{"formula": "ordered Hg0.5Zn0.5Te", "sg": "#122", "xc": "SCAN+rVV10", "volume [Å³ per atom]": 30.6}
{"formula": "V2CTe", "sg": "#194", "xc": "MS-PBEl", "volume [Å³ per atom]": 13.8}
{"formula": "Pb2Ge3C", "sg": "#8", "case": "at 2 GPa", "xc": "r2SCAN+rVV10+SOC", "volume [Å³ per atom]": 22.9}
{"formula": "Hf3TiC2S2", "sg": "P-3m1", "xc": "r2SCAN meta-GGA", "volume [Å³ per atom]": 14.2}
{"formula": "Ba2ZrSnO6", "sg": "#123", "xc": "rigid-ion Morse (force field)", "volume [Å³ per atom]": 14.4}
{"formula": "Ca3PtGa3", "sg": "#12", "xc": "r2SCAN meta-GGA", "volume [Å³ per atom]": 23.7}
{"formula": "La3MgZn2", "sg": "P4/mmm", "xc": "r2SCAN meta-GGA", "volume [Å³ per atom]": 28.1}
{"formula": "ordered NaIn0.5Al0.5Te2", "sg": "#82", "xc": "r2SCAN+rVV10", "volume [Å³ per atom]": 35.0}
{"formula": "Pd7Al", "sg": "Fm-3m", "xc": "PET-MAD-S 1.6 (machine-learned potential)", "volume [Å³ per atom]": 14.7}
{"formula": "KNaMg2Sb2", "sg": "P4mm", "xc": "r2SCAN+rVV10", "volume [Å³ per atom]": 29.4}
{"formula": "YPdAl5", "sg": "#123", "case": "-1% uniaxial strain along [100]", "xc": "rVV10", "volume [Å³ per atom]": 18.5}
{"formula": "LaRhGa6", "sg": "#123", "xc": "optB88-vdW", "volume [Å³ per atom]": 19.6}
{"formula": "Li2Zn3Ge3O4N4", "sg": "#81", "xc": "HSE06 hybrid DFT", "volume [Å³ per atom]": 11.1}
{"formula": "NbMoRu2Co4", "sg": "#65", "xc": "SevenNet-0 (machine-learned potential)", "volume [Å³ per atom]": 12.9}
{"formula": "Ga2Sc2AlN5", "sg": "R3m", "case": "at 6 GPa", "xc": "DFT (PBEsol)", "volume [Å³ per atom]": 9.6}
{"formula": "CsLiNpSe3", "sg": "Cmcm", "xc": "r2SCAN+rVV10", "volume [Å³ per atom]": 29.6}
{"formula": "PdNi2B", "sg": "#63", "xc": "r2SCAN meta-GGA", "volume [Å³ per atom]": 10.3}
{"formula": "ordered Mg0.75Zn0.25O", "sg": "#221", "case": "-3% uniaxial strain along [111]", "xc": "r2SCAN meta-GGA", "volume [Å³ per atom]": 9.2}
{"formula": "Cs2InW3O12", "sg": "R-3m", "xc": "r2SCAN meta-GGA", "volume [Å³ per atom]": 15.9}
{"formula": "Li4RaSb2", "sg": "#166", "case": "+0.5% biaxial strain in the (0001) plane", "xc": "revTPSS", "volume [Å³ per atom]": 25.8}
{"formula": "BaMgTl3", "sg": "#119", "xc": "mBEEF", "volume [Å³ per atom]": 31.1}
{"formula": "Sr3Cr2O8", "sg": "#166", "case": "-0.75% uniaxial strain along [0001]", "xc": "DFT (PBEsol)", "volume [Å³ per atom]": 13.5, "experiment": "unstrained Sr3Cr2O8 (R-3m): volume 13.89 Å³/atom (diffraction)"}
{"formula": "AgMgInSe3", "sg": "#8", "xc": "r2SCAN meta-GGA", "volume [Å³ per atom]": 27.5}
{"formula": "W2MoVO8", "sg": "Cmm2", "xc": "DFT (PBEsol)", "volume [Å³ per atom]": 10.6}